compound	symmetry	case	functional	remark	result	observed
glassy Ti-Ba-Zr-O (cation ratio Ti:Ba:Zr = 85:10:5)	-	-	r²SCAN+rVV10	a learned potential made the glass	Cahill-Pohl minimum thermal conductivity at 300 K 1.1 W/(m K); Cahill-Pohl minimum thermal conductivity at high temperature 1.3 W/(m K); longitudinal speed of sound 6.17 km/s; transverse speed of sound 3.16 km/s	-
CaPtNpO6	P-31c	-	r²SCAN	-	nearest neighbours (Pt–O) 2.02 Å; nearest neighbours (Np–O) 2.08 Å; nearest neighbours (Ca–O) 2.36 Å	-
orthorhombic potassium metavanadate	Pbcm	-	HSE	-	calculated least direct gap 4.66 eV	band gap 3.1 eV (powder, 295 K, diffuse reflectance)
tetragonal La4Cu2O	I4/mmm	-	r²SCAN	-	formation energy -0.93 eV/atom	-
cubic Y3Au3Bi4	I-43d	Y-on-Au antisite	r²SCAN+rVV10 with HSE06 band edges	-	transition level above valence band (+2/+1) 0.35 eV; transition level below conduction band (+2/+1) 0.39 eV; transition level above valence band (+1/0) 0.56 eV; transition level below conduction band (+1/0) 0.19 eV	-
Fe2Be	I4/mcm	(312) surface	r²SCAN	-	surface energy 2.64 J/m2	-
rhombohedral CeB2C	R-3m	-	r²SCAN	-	electrons per atom (filled shells, Ce 5d) 2.0; band centre from the Fermi level (filled shells, Ce 5d) -3.64 eV; electrons per atom (filled shells, Ce 4f) 1.0; band centre from the Fermi level (filled shells, Ce 4f) -0.84 eV; electrons per atom (filled shells, B 2p) 2.3; band centre from the Fermi level (filled shells, B 2p) -4.47 eV	-
tetragonal FeCuSb	P4/nmm	neutral vacancy on the Cu sublattice, copper-rich environment	r²SCAN	-	unrelaxed formation energy 0.35 eV; change of net moment 0.0 μB	-